B3PW91 predicts that Si2GeSn [P-4m2] has a calculated smallest direct gap of 1.368 eV. GGA-PBE predicts that LuAlTa2Se8 [Cm] has a calculated smallest direct gap of 0.537 eV. GW (G0W0 from PBE) predicts that zinc-blende AlP [F-43m] has a calculated smallest direct gap of 4.231 eV. As measured, it has a smallest direct gap of 3.6 eV (298 K). HSE06@PBE gives a (110) film of ZrSnS4 (about 8 Å thick ({100} on the underlying cubic axes), with Te for the outermost S) a calculated smallest direct gap of 1.085 eV. GGA-PBEsol gives In4P3As [I-42m] (same cell size and shape as In4P3Sb) (remark: doubtful: the gap is so narrow that the bands may be crossed or inverted) a calculated smallest direct gap of 0.037 eV. HSE gives WMoS3Se [P3m1] a calculated smallest direct gap of 1.514 eV. GW (G0W0 from PBE) predicts that TlBr [Fm-3m] (on the lattice of TlCl) has a calculated smallest direct gap of 2.407 eV. Experiment gives unstrained TlBr (Pm-3m) a smallest direct gap of 3.05 eV (optical). GW (G0W0 from PBE) gives gamma-CuBr [F-43m] (at 1.5 GPa) a calculated smallest direct gap of 1.360 eV. As measured, CuBr (F-43m) at ambient pressure has a band gap of 2.94 eV (298 K). B3LYP gives sphalerite (ZnS) (at 3 gigapascals) a calculated smallest direct gap of 3.800 eV. Measurements on ZnS (sphalerite, F-43m) at ambient pressure find a band gap of 3.6 eV (at Γ). LDA predicts that ScGe2SbSe5 [P3m1] has a calculated smallest direct gap of 0.624 eV. HSE predicts that 2H-ScCuO2 has a calculated smallest direct gap of 3.929 eV. As measured, ScCuO2 (3-layer polytype, R-3m) has an optical gap of 3.88 eV (powder, UV-vis absorption spectra). HSE gives PtPdSe2S2 [P21] (uniaxial [100] strain of +3%, laterally clamped) a calculated smallest direct gap of 1.648 eV. GGA-PBEsol predicts that Ga2AlPAs2 [I-4m2] has a calculated smallest direct gap of 1.267 eV. optB88-vdW gives CaAl2Si2-type BaCd2As2 [P-3m1] (on the lattice of BaMg2As2) a calculated smallest direct gap of 0.281 eV. As measured, unstrained BaCd2As2 (CaAl2Si2-type trigonal, P-3m1) has a band gap of 0.4 eV (ceramic, four-probe electrical resistivity versus temperature). HSE06@PBE gives InAlO3 [R3m] (-0.5% isotropic strain within the (0001) plane) a calculated smallest direct gap of 4.230 eV. GW (G0W0 from PBE) gives W2SSeTe2 [P3m1] (-1.5% isotropic strain within the (0001) plane) a calculated smallest direct gap of 1.622 eV. HSE06@PBE gives YBi2O4Cl [P4/mmm] a calculated smallest direct gap of 2.750 eV. GW (G0W0 from PBE) predicts that Rb2PbCl6 [Fm-3m] has a calculated smallest direct gap of 2.871 eV. mBJ gives NaLiC2 [C2/c] ((001) in-plane biaxial strain of +1.5%, no out-of-plane cell relaxation) a calculated smallest direct gap of 4.987 eV. mBJ gives anti-CdCl2-type Cs2O (at 4.5 gigapascals) a calculated smallest direct gap of 3.451 eV. Experimentally, Cs2O (R-3m) at ambient pressure has a smallest direct gap of 2.2 eV (powder, 4.2 K, optical absorption). GLLB-SC predicts that a sheet of SnO (-0.8% biaxial strain in its plane) has a calculated smallest direct gap of 4.384 eV. GW (G0W0 from PBE) predicts that zinc-blende SiGe [F-43m] has a calculated smallest direct gap of 2.125 eV. PBE+D3(BJ) predicts that a sheet of Bi5SbTe9 [Cm] (1 layer) has a calculated smallest direct gap of 1.192 eV. GGA-PBEsol predicts that a sheet of SnGeSb4Te8 has a calculated smallest direct gap of 0.349 eV. HSE gives MgHgS2 [P-4m2] (+2% isotropic strain within the (001) plane) a calculated smallest direct gap of 2.085 eV. HSE06@PBE predicts that AlSb [F-43m] (+1% isotropic strain within the (001) plane) has a calculated smallest direct gap of 1.978 eV. Experiment gives unstrained AlSb (F-43m) a smallest direct gap of 2.2 eV. HSE06@PBE gives MgCd2S3 [I-4m2] (same cell size and shape as MgZn2S3) a calculated smallest direct gap of 3.201 eV. HSE06@PBE gives BeZnSeTe [P3m1] a calculated smallest direct gap of 2.203 eV. HSE predicts that a two-dimensional crystal of CdCl2 (2L, θ = 0°, Cl aligned over a deeper Cl atom) has a calculated smallest direct gap of 5.171 eV. GGA-PBE predicts that NaO3Br [R3m] has a calculated smallest direct gap of 3.522 eV. HSE gives half-Heusler ScPtSb [F-43m] a calculated smallest direct gap of 1.502 eV. WC predicts that zinc-blende AlAs [F-43m] has a calculated smallest direct gap of 1.853 eV. Experimentally, it has a smallest direct gap of 3.0 eV (approximate).